Calculated properties

orthorhombic HfInNb$_2$ (space group No. 44) / DFT-r2SCAN / energy above hull 88 meV/atom / cohesive energy 5.46 eV/atom / states at Fermi level 1.03 per eV per atom / unenhanced Sommerfeld coefficient 9.76 mJ/(mol K²) / density 10.08 g/cm³ / formation energy with spin-orbit coupling -0.053 eV/atom
orthorhombic Co$_6$Hf$_5$Sc (space group No. 71) / DFT-r2SCAN / energy above hull 0.0 meV/atom / cohesive energy 5.76 eV/atom / states at Fermi level 0.36 per eV per atom / unenhanced Sommerfeld coefficient 10.2 mJ/(mol K²) / density 11.28 g/cm³ / formation energy with spin-orbit coupling -0.418 eV/atom
monoclinic Al$_{11}$IrMg$_{17}$ (space group No. 8) / DFT-r2SCAN / energy above hull 24 meV/atom / cohesive energy 2.70 eV/atom / states at Fermi level 0.32 per eV per atom / unenhanced Sommerfeld coefficient 22.0 mJ/(mol K²) / density 2.69 g/cm³ / formation energy with spin-orbit coupling -0.089 eV/atom
orthorhombic IrLa$_2$ (space group No. 62) / DFT-r2SCAN / energy above hull 5 meV/atom / cohesive energy 5.67 eV/atom / states at Fermi level 0.83 per eV per atom / unenhanced Sommerfeld coefficient 5.88 mJ/(mol K²) / density 9.19 g/cm³ / formation energy with spin-orbit coupling -0.663 eV/atom
Au7Zn2Al2 (space group Imm2) / DFT-r2SCAN / energy above hull 37 meV/atom / cohesive energy 3.33 eV/atom / states at Fermi level 0.23 per eV per atom / unenhanced Sommerfeld coefficient 6.1 mJ/(mol K²) / density 14.24 g/cm³ / formation energy with spin-orbit coupling -0.241 eV/atom
orthorhombic PtSr$_4$ (space group No. 64) / r2SCAN+rVV10 / energy above hull 1 meV/atom / cohesive energy 3.21 eV/atom / states at Fermi level 0.64 per eV per atom / unenhanced Sommerfeld coefficient 7.55 mJ/(mol K²) / density 4.02 g/cm³ / formation energy with spin-orbit coupling -0.405 eV/atom
rhombohedral BaSi$_2$Sr$_2$Zn$_2$ (space group No. 166) / r2SCAN+rVV10 / energy above hull 42 meV/atom / cohesive energy 3.16 eV/atom / states at Fermi level 0.31 per eV per atom / unenhanced Sommerfeld coefficient 5.11 mJ/(mol K²) / density 3.98 g/cm³
monoclinic La$_3$NiPd$_2$ (space group No. 11) / DFT-r2SCAN / energy above hull 18 meV/atom / cohesive energy 4.74 eV/atom / states at Fermi level 0.75 per eV per atom / unenhanced Sommerfeld coefficient 10.56 mJ/(mol K²) / density 7.72 g/cm³
tetragonal Pd$_2$Sr$_3$ (space group No. 127) / DFT-r2SCAN / energy above hull 41 meV/atom / cohesive energy 3.21 eV/atom / states at Fermi level 0.20 per eV per atom / unenhanced Sommerfeld coefficient 2.40 mJ/(mol K²) / density 5.25 g/cm³
tetragonal Co$_2$GaTi$_2$ (space group No. 127) / DFT-r2SCAN / energy above hull 153 meV/atom / cohesive energy 4.66 eV/atom / states at Fermi level 0.88 per eV per atom / unenhanced Sommerfeld coefficient 10.35 mJ/(mol K²) / density 6.96 g/cm³
SmPdP (space group P63/mmc) / DFT-r2SCAN / energy above hull 0.0 meV/atom / states at Fermi level 0.31 per eV per atom / unenhanced Sommerfeld coefficient 2.16 mJ/(mol K²) / density 8.14 g/cm³
tetragonal Co$_2$NiTi$_5$Zr$_2$ (space group No. 127) / DFT-r2SCAN / energy above hull 55 meV/atom / cohesive energy 5.09 eV/atom / states at Fermi level 0.96 per eV per atom / unenhanced Sommerfeld coefficient 22.6 mJ/(mol K²) / density 6.16 g/cm³
TiPdPtZn (space group I-4m2) / DFT-r2SCAN / energy above hull 16 meV/atom / cohesive energy 4.77 eV/atom / states at Fermi level 0.20 per eV per atom / unenhanced Sommerfeld coefficient 1.88 mJ/(mol K²) / density 11.8 g/cm³ / formation energy with spin-orbit coupling -0.776 eV/atom
ZrCo2SiB (space group I4mm) / DFT-r2SCAN / energy above hull 47 meV/atom / cohesive energy 5.85 eV/atom / states at Fermi level 0.49 per eV per atom / unenhanced Sommerfeld coefficient 5.80 mJ/(mol K²) / density 7.04 g/cm³
tetragonal CoPd$_{12}$Sn$_3$ (space group No. 123) / DFT-r2SCAN / energy above hull 27 meV/atom / cohesive energy 4.34 eV/atom / states at Fermi level 0.46 per eV per atom / unenhanced Sommerfeld coefficient 17.3 mJ/(mol K²) / density 11.26 g/cm³ / formation energy with spin-orbit coupling -0.355 eV/atom
hexagonal Bi$_2$Mg$_6$Rh (space group No. 189) / DFT-r2SCAN / energy above hull 42 meV/atom / cohesive energy 2.54 eV/atom / states at Fermi level 0.41 per eV per atom / unenhanced Sommerfeld coefficient 8.82 mJ/(mol K²) / density 5.39 g/cm³ / formation energy with spin-orbit coupling -0.283 eV/atom
cubic LaOs$_4$Sb$_{12}$ (space group No. 204) / DFT-r2SCAN / energy above hull 0.0 meV/atom / cohesive energy 4.20 eV/atom / states at Fermi level 0.58 per eV per atom / unenhanced Sommerfeld coefficient 23.1 mJ/(mol K²) / density 9.54 g/cm³ / formation energy with spin-orbit coupling -0.253 eV/atom [lab value: Sommerfeld coefficient = 36 mJ/(mol K²) (roughly, from the heat capacity)]
orthorhombic C$_4$Ni$_{13}$Tm$_4$ (space group No. 65) / DFT-r2SCAN / energy above hull 0.0 meV/atom / states at Fermi level 0.47 per eV per atom / unenhanced Sommerfeld coefficient 23.1 mJ/(mol K²) / density 9.50 g/cm³
orthorhombic Cu$_5$Hf$_2$Zn$_5$ (space group No. 47) / DFT-r2SCAN / energy above hull 28 meV/atom / cohesive energy 3.47 eV/atom / states at Fermi level 0.30 per eV per atom / unenhanced Sommerfeld coefficient 8.4 mJ/(mol K²) / density 9.80 g/cm³ / formation energy with spin-orbit coupling -0.169 eV/atom
hexagonal Ir$_3$Rh$_2$Sr (space group No. 191) / DFT-r2SCAN / energy above hull 111 meV/atom / cohesive energy 5.77 eV/atom / states at Fermi level 1.25 per eV per atom / unenhanced Sommerfeld coefficient 17.64 mJ/(mol K²) / density 13.74 g/cm³ / formation energy with spin-orbit coupling -0.111 eV/atom
tetragonal La$_5$Pt$_4$Sc$_4$ (space group No. 87) / DFT-r2SCAN / energy above hull 105 meV/atom / cohesive energy 5.31 eV/atom / states at Fermi level 1.04 per eV per atom / unenhanced Sommerfeld coefficient 31.9 mJ/(mol K²) / density 8.18 g/cm³ / formation energy with spin-orbit coupling -0.805 eV/atom
tetragonal PtRuTi$_2$ (space group No. 123) / DFT-r2SCAN / energy above hull 103 meV/atom / cohesive energy 6.16 eV/atom / states at Fermi level 1.02 per eV per atom / unenhanced Sommerfeld coefficient 9.64 mJ/(mol K²) / density 10.82 g/cm³ / formation energy with spin-orbit coupling -0.816 eV/atom
tetragonal AsBa$_2$Eu$_2$OSb (space group No. 107) / r2SCAN+rVV10 / energy above hull 6 meV/atom / cohesive energy 4.48 eV/atom / states at Fermi level 0.12 per eV per atom / unenhanced Sommerfeld coefficient 2.03 mJ/(mol K²) / density 6.29 g/cm³ / formation energy with spin-orbit coupling -1.917 eV/atom
HfSiAs (space group P4/nmm) / DFT-r2SCAN / energy above hull 21 meV/atom / cohesive energy 5.38 eV/atom / states at Fermi level 0.30 per eV per atom / unenhanced Sommerfeld coefficient 2.13 mJ/(mol K²) / density 8.82 g/cm³ / formation energy with spin-orbit coupling -0.747 eV/atom